β-manganese monoboride | DFT (r2SCAN) | E_form: -0.46 eV/atom [lab value: formation enthalpy = -75.3 kJ/mol (orthorhombic, 298.15 K)]
a-Si0.67Zr0.17Al0.09Ca0.07O1.19N0.46 | r2SCAN+rVV10 (remark: a learned potential made the glass) | harmonic heat capacity at 500 K: 0.822 kJ/(kg K) | harmonic heat capacity at 600 K: 0.871 kJ/(kg K)
Mg3V4(PO4)6 in P-1 | r2SCAN+DMFT at 600 K | proportion of states on the magnetic ions at the poorer edge of the DMFT band gap, defined as 0 if the gap is absent or set by a broad band: 89 %
rock-salt quicklime, (110) in-plane biaxial strain of -1.2% | rVV10 | calculated energy band gap: 3.54 eV [lab value: unstrained CaO (Fm-3m): band gap = 7.0 eV]
NbO-type tungsten mononitride, V_N^× center, N-rich limit | DFT (r2SCAN) | formation enthalpy: 3.13 eV
Y7ScO12 in C2/c | DFT (r2SCAN) | highest lattice vibrational frequency: 630 cm⁻¹ | maximum ω_LO(Γ): 630 cm⁻¹ | average phonon frequency ⟨ω⟩: 326 cm⁻¹ | equivalent Debye temperature for the first phonon frequency moment: 625 K | largest phonon band gap: 27 cm⁻¹ | vibrational zero-point energy: 60.6 meV/atom
LiCu2P2 in I4/mmm | DFT (r2SCAN) | imaginary dielectric function ε_2 (interband only) at 0.5 eV: 9.1 | imaginary dielectric function ε_2 (interband only) at 0.75 eV: 4.9 | imaginary dielectric function ε_2 (interband only) at 1 eV: 3.3 | imaginary dielectric function ε_2 (interband only) at 1.25 eV: 3.3 | imaginary dielectric function ε_2 (interband only) at 1.5 eV: 2.4 | imaginary dielectric function ε_2 (interband only) at 2 eV: 4.1
inverse Heusler Co2FeAl in F-43m | DFT (r2SCAN) | E_form: -0.17 eV/atom [lab value: Co2FeAl (alloy, Pm-3m): formation enthalpy = -90 kJ/mol, or -0.2332 eV/atom (298 K, high-temperature direct synthesis calorimetry)]